DFT results

crystal; space group; system; measured; method; remark; result
Li3MgGeP3; #8; (010) facet; -; r²SCAN; -; surface ionisation energy 4.91 eV
La3PdSi3; Imm2; -; -; r²SCAN; -; calculated band gap Eg 0.00 eV
CoAs; #62; -; -; r²SCAN; -; "maximum magnetic moment on an individual atom 0.38 μB; μ_0M_s 0.15 T; Fermi-level spin polarization magnitude 48 %; E(lowest non-FM order) − E(FM) 11.1 meV per magnetic atom"
Y6Pd5Au; #71; -; -; r²SCAN; -; calculated band gap Eg 0.00 eV
Pd5Ag2Sb; #139; -; -; r²SCAN; -; heat of formation -0.25 eV atom⁻¹
TiB3O6; #12; -; -; HSE; -; calculated band gap Eg 3.06 eV
PtRh4Au4; I4/mmm; -; -; HSE; doubtful; "N(E) within ~0.4 eV of EF 0.572 states/eV per atom; ΔE_mix vs. I4/mmm Pt5Au4 and I4/mmm Rh5Au4 -67.73 meV per atom"
Li4Cr3Ti3V2O16; #1; -; -; r²SCAN; -; "maximum magnetic moment on an individual atom 2.35 μB; μ_0M_s 0.00 T; E(lowest non-FM order) − E(FM) -25 meV per magnetic atom"
Ca2Pt6AlB; #166; -; -; r²SCAN; -; DOS at EF 0.38 per eV per atom
LaYGa2O6; #73; -; -; r²SCAN; -; "density 5.90 g/cm^3; E_hull (compound itself excluded from the hull) 35 meV per atom; cohesive energy (E_coh) 6.05 eV atom⁻¹"
Hf3RhCu2; -; (110)-oriented film, ~9 Å slab cut parallel to {110} of the cubic parent structure, with Ni occupying the outermost Cu sites; -; HSE03; -; N(E) within ~0.2 eV of EF 0.603 states/eV per atom
KRuIrO6; #149; -; -; r²SCAN; -; "valence-band hole effective mass within the ab plane 0.66 m_0; c-axis hole mass mh,c 11 m_0"
LaNiSn; #194; -; LaNiSn (Pnma): band gap = 0 eV (a metal, no gap); WC; -; calculated band gap Eg 0.00 eV
LiTl3Ce2S6; #12; -; -; HSE; -; "calculated minimum vertical gap between the valence and conduction bands 1.51 eV; calculated band gap with SOC 1.40 eV; calculated lowest direct bandgap including spin-orbit interaction 1.40 eV"
NaNdS2; #166; p-type transport; -; r2SCAN + SOC; -; "Seebeck coefficient (1e+18 cm⁻³ doping, 600 K) 736 μV/K; Seebeck coefficient (1e+19 cm⁻³ doping, 600 K) 538 μV/K; Seebeck coefficient (1e+20 cm⁻³ doping, 600 K) 341 μV/K; Seebeck coefficient (1e+21 cm⁻³ doping, 600 K) 161 μV/K"
LaYPd4Ge2; #187; -; -; r²SCAN; -; "mean Bader atomic volume of lanthanum 21.5 Å^3; mean Bader atomic volume of yttrium 14.9 Å^3; mean Bader atomic volume of palladium 20.4 Å^3; mean Bader atomic volume of germanium 19.3 Å^3"
CaLaO2(O2); #8; -; -; r²SCAN; -; "G-modulus 27.3 GPa; E-modulus 72.2 GPa; Poisson's coefficient ν 0.32; density 4.37 g/cm^3; bulk modulus under hydrostatic loading 60.6 GPa; A^U 0.95"
FrCsRhF5; #47; -; -; HSEsol; -; electron band mass 0.71 m_0
Ca3Ni7Sn2; #166; -; -; r²SCAN; -; heat of formation -0.16 eV atom⁻¹
La3Ga2AlCr2O12; P1; -; -; r²SCAN; -; heat of formation -2.92 eV atom⁻¹
Y6AgGa2; #71; -; -; r²SCAN; -; "interband contribution to ε2 at 3 eV 7.4; interband contribution to ε2 at 5 eV 6.4"
MnAsO4·H2O; #15; at T = 300 K; -; r2SCAN+U; -; "median heat-carrier MFP 27 nm; median speed of heat-carrying phonons 2.8 km s⁻¹; κ-weighted median phonon relaxation time 8.8 ps"
PbSe; Pm-3m; -; PbSe (cubic, Fm-3m): bulk modulus = 47.7 GPa (from single-crystal elastic constants); r2SCAN+rVV10; -; B 57 GPa
Be2(AsO4)(OH)·2H2O; #14; -; -; r2SCAN+rVV10; -; "electron occupation of the 1s subshell per hydrogen atom 0.4; occupied H 1s band center relative to the valence band maximum -6.18 eV; electron occupation of the 4s subshell per arsenic atom 0.5; occupied As 4s band center relative to the valence band maximum -8.29 eV; electron occupation of the 4p subshell per arsenic atom 1.2; occupied As 4p band center relative to the valence band maximum -4.40 eV"